rhombohedral C1 Mg1 Zr2 (R-3m, rhombohedral); r²SCAN; E_hull 0.0 meV atom⁻¹; energy of cohesion 5.74 eV per atom; DOS at the Fermi level 0.36 per eV per atom; band-structure Sommerfeld coefficient γ_band 3.36 mJ/(mol K²); ρ 4.81 g cm⁻³
LaMgAgZn (F-43m); r²SCAN; E_hull 5 meV atom⁻¹; energy of cohesion 2.80 eV per atom; DOS at the Fermi level 0.48 per eV per atom; band-structure Sommerfeld coefficient γ_band 4.48 mJ/(mol K²); ρ 6.12 g cm⁻³
monoclinic Co2 Pd1 Y4 (Cm, monoclinic); r²SCAN; E_hull 102 meV atom⁻¹; energy of cohesion 4.52 eV per atom; DOS at the Fermi level 0.69 per eV per atom; band-structure Sommerfeld coefficient γ_band 11.34 mJ/(mol K²); ρ 5.83 g cm⁻³
UCuP2 (I4/mmm); r²SCAN; E_hull 17 meV atom⁻¹; energy of cohesion 4.83 eV per atom; DOS at the Fermi level 0.65 per eV per atom; band-structure Sommerfeld coefficient γ_band 6.12 mJ/(mol K²); ρ 8.86 g cm⁻³; energy of formation including the spin-orbit interaction -0.805 eV per atom; vs experimental value: UCuP2 (tetragonal): density = 9.01 g/cm³
monoclinic Pt1 Te5 (P2/m, monoclinic); r2SCAN+rVV10; E_hull 39 meV atom⁻¹; energy of cohesion 3.28 eV per atom; DOS at the Fermi level 0.27 per eV per atom; band-structure Sommerfeld coefficient γ_band 3.78 mJ/(mol K²); ρ 7.91 g cm⁻³; energy of formation including the spin-orbit interaction -0.160 eV per atom
tetragonal In1 Pd5 Te1 (P4/mmm, tetragonal); r²SCAN; E_hull 2 meV atom⁻¹; energy of cohesion 4.04 eV per atom; DOS at the Fermi level 0.40 per eV per atom; band-structure Sommerfeld coefficient γ_band 6.65 mJ/(mol K²); ρ 10.47 g cm⁻³; energy of formation including the spin-orbit interaction -0.433 eV per atom
tetragonal Co1 Ga4 Ir5 (P4/mmm, tetragonal); r²SCAN; E_hull 26 meV atom⁻¹; energy of cohesion 5.50 eV per atom; DOS at the Fermi level 0.28 per eV per atom; band-structure Sommerfeld coefficient γ_band 6.7 mJ/(mol K²); ρ 15.78 g cm⁻³; energy of formation including the spin-orbit interaction -0.302 eV per atom
tetragonal Ba1 Fe5 O15 Sr4 (P4/mmm, tetragonal); r2SCAN+U; E_hull 11 meV atom⁻¹; DOS at the Fermi level 0.11 per eV per atom; band-structure Sommerfeld coefficient γ_band 6.8 mJ/(mol K²); ρ 5.76 g cm⁻³
tetragonal Ru1 Sc1 Zr2 (P4mm, tetragonal); r²SCAN; E_hull 45 meV atom⁻¹; energy of cohesion 5.76 eV per atom; DOS at the Fermi level 0.70 per eV per atom; band-structure Sommerfeld coefficient γ_band 6.56 mJ/(mol K²); ρ 6.67 g cm⁻³
orthorhombic Ir1 Mg2 O8 Rh1 (Cmmm, orthorhombic); r²SCAN; E_hull 100 meV atom⁻¹; energy of cohesion 4.62 eV per atom; DOS at the Fermi level 0.06 per eV per atom; band-structure Sommerfeld coefficient γ_band 1.8 mJ/(mol K²); ρ 6.05 g cm⁻³; energy of formation including the spin-orbit interaction -1.402 eV per atom
orthorhombic Sb3 Zr5 (Pnma, orthorhombic); r²SCAN; E_hull 12 meV atom⁻¹; energy of cohesion 5.29 eV per atom; DOS at the Fermi level 0.58 per eV per atom; band-structure Sommerfeld coefficient γ_band 10.88 mJ/(mol K²); ρ 7.48 g cm⁻³; energy of formation including the spin-orbit interaction -0.779 eV per atom; vs experimental value: Sb3 Zr5 (P63/mcm): Sommerfeld coefficient = 24.08 mJ/(mol K²) (down to 0.4 K, from the heat capacity, on a polycrystal)
C15 Laves phase BaPd2 (Fd-3m); r²SCAN; E_hull 0.0 meV atom⁻¹; energy of cohesion 4.06 eV per atom; DOS at the Fermi level 0.19 per eV per atom; band-structure Sommerfeld coefficient γ_band 1.32 mJ/(mol K²); ρ 9.04 g cm⁻³
orthorhombic N3 Pu2 Tc1 (Immm, orthorhombic); r²SCAN; E_hull 0.0 meV atom⁻¹; energy of cohesion 5.70 eV per atom; DOS at the Fermi level 0.65 per eV per atom; band-structure Sommerfeld coefficient γ_band 9.24 mJ/(mol K²); ρ 12.81 g cm⁻³; energy of formation including the spin-orbit interaction -1.215 eV per atom
IrTeSe2 (P1); r²SCAN; E_hull 90 meV atom⁻¹; energy of cohesion 3.84 eV per atom; DOS at the Fermi level 0.03 per eV per atom; band-structure Sommerfeld coefficient γ_band 0.32 mJ/(mol K²); ρ 8.13 g cm⁻³; energy of formation including the spin-orbit interaction -0.221 eV per atom
orthorhombic Gd3 Pd6 Sb5 (Pmmn, orthorhombic); r²SCAN; E_hull 37 meV atom⁻¹; energy of cohesion 4.42 eV per atom; DOS at the Fermi level 0.40 per eV per atom; band-structure Sommerfeld coefficient γ_band 13.3 mJ/(mol K²); ρ 9.63 g cm⁻³; energy of formation including the spin-orbit interaction -0.885 eV per atom
tetragonal Rh1 Sr1 Ti1 (P4/nmm, tetragonal); r²SCAN; E_hull 88 meV atom⁻¹; energy of cohesion 4.43 eV per atom; DOS at the Fermi level 0.99 per eV per atom; band-structure Sommerfeld coefficient γ_band 6.99 mJ/(mol K²); ρ 5.00 g cm⁻³
Co3PdTe8 (C2/m); r2SCAN+rVV10; E_hull 16 meV atom⁻¹; energy of cohesion 3.50 eV per atom; DOS at the Fermi level 0.39 per eV per atom; band-structure Sommerfeld coefficient γ_band 11.2 mJ/(mol K²); ρ 7.81 g cm⁻³; energy of formation including the spin-orbit interaction -0.217 eV per atom
orthorhombic Al8 Co2 Rh1 (Immm, orthorhombic); r²SCAN; E_hull 87 meV atom⁻¹; energy of cohesion 4.40 eV per atom; DOS at the Fermi level 0.21 per eV per atom; band-structure Sommerfeld coefficient γ_band 5.4 mJ/(mol K²); ρ 4.78 g cm⁻³
monoclinic Br5 C2 Ce2 La2 (C2/m, monoclinic); r2SCAN+rVV10; E_hull 0.0 meV atom⁻¹; energy of cohesion 5.28 eV per atom; DOS at the Fermi level 0.20 per eV per atom; band-structure Sommerfeld coefficient γ_band 5.1 mJ/(mol K²); ρ 5.58 g cm⁻³
Y2Rh2Sb (Immm); r²SCAN; E_hull 39 meV atom⁻¹; energy of cohesion 5.32 eV per atom; DOS at the Fermi level 0.39 per eV per atom; band-structure Sommerfeld coefficient γ_band 4.65 mJ/(mol K²); ρ 7.95 g cm⁻³; energy of formation including the spin-orbit interaction -0.981 eV per atom
monoclinic Na1 S1 Se3 V2 (Pm, monoclinic); r²SCAN; E_hull 14 meV atom⁻¹; energy of cohesion 4.07 eV per atom; DOS at the Fermi level 0.11 per eV per atom; band-structure Sommerfeld coefficient γ_band 1.75 mJ/(mol K²); ρ 4.19 g cm⁻³
tetragonal Ba1 Os2 P2 (I4/mmm, tetragonal); r²SCAN; E_hull 0.0 meV atom⁻¹; energy of cohesion 5.82 eV per atom; DOS at the Fermi level 0.34 per eV per atom; band-structure Sommerfeld coefficient γ_band 4.00 mJ/(mol K²); ρ 9.55 g cm⁻³; energy of formation including the spin-orbit interaction -0.784 eV per atom
orthorhombic Co2 Rh2 Zr7 (Imm2, orthorhombic); r²SCAN; E_hull 113 meV atom⁻¹; energy of cohesion 5.79 eV per atom; DOS at the Fermi level 0.81 per eV per atom; band-structure Sommerfeld coefficient γ_band 21.1 mJ/(mol K²); ρ 7.64 g cm⁻³
monoclinic La3 Pt5 (C2/m, monoclinic); r²SCAN; E_hull 94 meV atom⁻¹; energy of cohesion 6.13 eV per atom; DOS at the Fermi level 0.40 per eV per atom; band-structure Sommerfeld coefficient γ_band 7.44 mJ/(mol K²); ρ 12.71 g cm⁻³; energy of formation including the spin-orbit interaction -1.054 eV per atom